Calculated properties

At the r²SCAN level, HfRhCu<sub>4</sub> intermetallic in F-43m shows a hafnium 5d density of states at the Fermi energy per eV per hafnium atom of 1.51, a rhodium 4d density of states at the Fermi energy per eV per rhodium atom of 0.55 and a copper 3d density of states at the Fermi energy per eV per copper atom of 0.24. At the B3LYP level, CsBi<sub>3</sub>Se<sub>5</sub> (cesium bismuth selenide) in Pnma (using the r2SCAN-rVV10 relaxed structure) shows a calculated bandgap energy of 1.88 eV. According to r²SCAN, SrCa<sub>2</sub>Mg<sub>2</sub>Ga<sub>2</sub> intermetallic in R-3m has an interband ε<sub>2</sub> at 3 eV of 10 and an interband ε<sub>2</sub> at 5 eV of 3.2. At the GGA-PBEsol level, PtAg3Cu4 in Pmm2 (+1.5% biaxial strain in the (100) plane) shows a density of states within about 0.2 eV of the Fermi energy of 0.246 states/eV per atom, a strain energy E<sub>s</sub> of 2.423 meV/atom and an average in-plane normal stress (+ tensile, − compressive) of 1.852 GPa. According to optB88-vdW, olivine Co<sub>2</sub>SiO<sub>4</sub> has a volume per atom of 10.4 Å³/atom. Measurements on Co2SiO4 (Pnma) find a volume of 10.57 Å³/atom (diffraction). At the r²SCAN level, SrPd<sub>3</sub>AuIn intermetallic in P-6m2 shows an abs. cross section per particle volume (small sphere in water, 400–700 nm) of 21 μm²/μm³ and an abs. cross section per particle volume (small sphere in water, 700–1350 nm) of 5.8 μm²/μm³. At the r2SCAN+rVV10 level, a cubic SrF<sub>2</sub>(110)/cubic BaSnO<sub>3</sub>(110) stack, fit 2 shows a work of separation of 1.13 J/m^2, a shortest interatomic distance across the interface of 2.11 Å and an interfacial dipole shift of -1.35 eV. At the LDA level, Mg<sub>2</sub>PbZnS<sub>4</sub> (magnesium lead zinc sulfide) in Pm shows a volume per atom of 22.4 Å³/atom. According to r2SCAN+rVV10 shifted to the HSE06 gap, SrMg<sub>2</sub>Bi<sub>2</sub> intermetallic in P-3m1 has a refractive index extrapolated to infinite wavelength of 3.26, a high-frequency relative permittivity of 10.7, a 589 nm refractive index of 4.10, a Δn(λ → ∞) of 0.033, an optical anisotropy Δn (589 nm) of 0.014 and a direct-transition absorption onset at α = 1 × 10⁴ cm⁻¹ of 1.22 eV. At the GGA-PBEsol level, RhCoAl in Fmmm shows an a of 5.281 Å, a b of 7.029 Å, a unit-cell parameter c of 8.969 Å, a density of 7.534 g/cc and an average nearest-neighbor distance of 2.409 Å. At the r²SCAN level, monoclinic CoAs<sub>2</sub> (T = 600 K) shows a 50% quantile of the κ<sub>L</sub>-weighted phonon frequency distribution for a 100 nm grain size of 112 1/cm and a 90% quantile of the κ<sub>L</sub>-weighted phonon frequency distribution for a 100 nm grain size of 213 1/cm. According to r²SCAN, Nb<sub>2</sub>MoIr intermetallic in P4/mmm has a niobium 4d density of states at the Fermi energy per eV per niobium atom of 0.78, a molybdenum 4d density of states at the Fermi energy per eV per molybdenum atom of 0.27 and an iridium 5d density of states at the Fermi energy per eV per iridium atom of 0.77. According to GGA-PBEsol, VFeNi<sub>2</sub> intermetallic in P4/mmm (ε<sub>biax</sub> = +1% in the (001) plane) (remark: doubtful) has an a of 3.487 Å, a unit-cell parameter c of 3.617 Å, a density of 8.463 g/cc, an average nearest-neighbor distance of 2.466 Å, a min. V–1NN distance of 2.466 Å and a distance from V to its farthest first-shell neighbor of 2.512 Å. According to r2SCAN+U, Cr<sub>2</sub>(PO<sub>4</sub>)<sub>3</sub> in R-3c has a bare plasma frequency ω<sub>pl</sub> of 1.07 eV, a root-mean-square Fermi velocity of 1.23 ×10⁵ m/s, a product of electrical resistivity ρ and carrier mean free path λ of 58.6 ×10⁻¹⁶ Ω m², a plasma frequency along the direction where it is lowest of 0.88 eV, a maximum plasma frequency of 1.15 eV and a ρλ along the most favorable axis of 51.2 ×10⁻¹⁶ Ω m². According to LDA, RuAl<sub>5</sub> intermetallic in P2/m has a density of states within about 0.2 eV of the Fermi energy of 0.406 states/eV per atom. At the r²SCAN level, Mg8AgIn2 in P4/mmm shows a bare plasma frequency ω<sub>pl</sub> of 6.32 eV, a root-mean-square Fermi velocity of 10.2 ×10⁵ m/s, a product of electrical resistivity ρ and carrier mean free path λ of 13.0 ×10⁻¹⁶ Ω m², a plasma frequency along the direction where it is lowest of 5.94 eV, a maximum plasma frequency of 6.50 eV and a ρλ along the most favorable axis of 12.3 ×10⁻¹⁶ Ω m².